BiGaO3 (bismuth gallium oxide) in R3c, #161 | r2SCAN | vibrational entropy (50 K): 12.0 J/(mol K) | vibrational entropy (100 K): 34.5 J/(mol K) | vibrational entropy (200 K): 79.5 J/(mol K) | vibrational entropy (298 K): 116.5 J/(mol K) | vibrational entropy (600 K): 194.0 J/(mol K) | vibrational entropy (1000 K): 255.5 J/(mol K)
Ho-Au compound Ho2Au in Pnma, #62 | r2SCAN (remark: 4f levels left out) | energy above hull: 0.0 meV/atom | states at Fermi level: 0.83 per eV per atom | unenhanced Sommerfeld coefficient: 5.88 mJ/(mol K²) | density: 11.46 g/cm³ | formation energy with spin-orbit coupling: -0.756 eV/atom
CuCd2GaSe4 in I-42m | r2SCAN+rVV10 | vibrational entropy (50 K): 53.6 J/(mol K) | vibrational entropy (100 K): 129.6 J/(mol K) | vibrational entropy (200 K): 243.2 J/(mol K) | vibrational entropy (298 K): 317.6 J/(mol K) | vibrational entropy (600 K): 453.6 J/(mol K) | vibrational entropy (1000 K): 555.2 J/(mol K)
Zr8Bi2S (zirconium bismuth sulfide) in C2/m, #12 | r2SCAN | energy above hull: 23 meV/atom | cohesive energy: 5.37 eV/atom | states at Fermi level: 0.64 per eV per atom | unenhanced Sommerfeld coefficient: 16.5 mJ/(mol K²) | density: 7.76 g/cm³ | formation energy with spin-orbit coupling: -0.537 eV/atom
La4NiZn in P21/m | r2SCAN | energy above hull: 56 meV/atom | cohesive energy: 3.81 eV/atom | states at Fermi level: 1.00 per eV per atom | unenhanced Sommerfeld coefficient: 14.16 mJ/(mol K²) | density: 6.27 g/cm³
AgCuFeF6 (silver copper iron fluoride) in C2/c, #15 | r2SCAN+U | vibrational entropy (50 K): 31.5 J/(mol K) | vibrational entropy (100 K): 85.5 J/(mol K) | vibrational entropy (200 K): 180.9 J/(mol K) | vibrational entropy (298 K): 252.9 J/(mol K) | vibrational entropy (600 K): 397.8 J/(mol K) | vibrational entropy (1000 K): 509.4 J/(mol K)
orthorhombic copper cadmium germanium sulfide (Cu2CdGeS4) | harmonic phonons in HSE06 (as a correction to r2SCAN's) | vibrational entropy at 298 K by HSE06: 256.0 J/(mol K) | harmonic heat capacity at 298 K by HSE06: 180.8 J/(mol K) | ratio of the lowest phonon gap's upper edge to its lower (1 if there is no gap) by HSE06: 1.08 | highest phonon at Γ without the LO shift by HSE06: 401 cm⁻¹ | most imaginary phonon (negative, or 0 if there is none) by HSE06: 0 cm⁻¹ | lowest optical phonon at Γ (negative if imaginary) by HSE06: 52 cm⁻¹; vs experimental value: highest zone-centre phonon = 388 cm⁻¹ (powder, 295 K, micro-Raman)
Y-Mg-Pt-Zn compound Y3Mg3PtZn2 in P-62m, #189 | r2SCAN | energy above hull: 24 meV/atom | cohesive energy: 3.43 eV/atom | states at Fermi level: 1.06 per eV per atom | unenhanced Sommerfeld coefficient: 22.41 mJ/(mol K²) | density: 5.50 g/cm³ | formation energy with spin-orbit coupling: -0.521 eV/atom
WIr3Co2 in C2/m | PBEsol+DMFT | electronic heat capacity coefficient γ: 23.556 mJ/(mol K²)
Zr5Cd3 in P4/mmm | r2SCAN | energy above hull: 0.0 meV/atom | cohesive energy: 4.09 eV/atom | states at Fermi level: 0.80 per eV per atom | unenhanced Sommerfeld coefficient: 15.12 mJ/(mol K²) | density: 7.45 g/cm³
La-Co-Sn compound La5CoSn2 in Pbam, #55 | r2SCAN | energy above hull: 0.0 meV/atom | cohesive energy: 4.46 eV/atom | states at Fermi level: 0.45 per eV per atom | unenhanced Sommerfeld coefficient: 8.40 mJ/(mol K²) | density: 6.48 g/cm³ | formation energy with spin-orbit coupling: -0.598 eV/atom
ScRhSi3 (scandium rhodium silicide) in Cmmm, #65 | r2SCAN | energy above hull: 83 meV/atom | cohesive energy: 5.37 eV/atom | states at Fermi level: 0.39 per eV per atom | unenhanced Sommerfeld coefficient: 4.60 mJ/(mol K²) | density: 4.67 g/cm³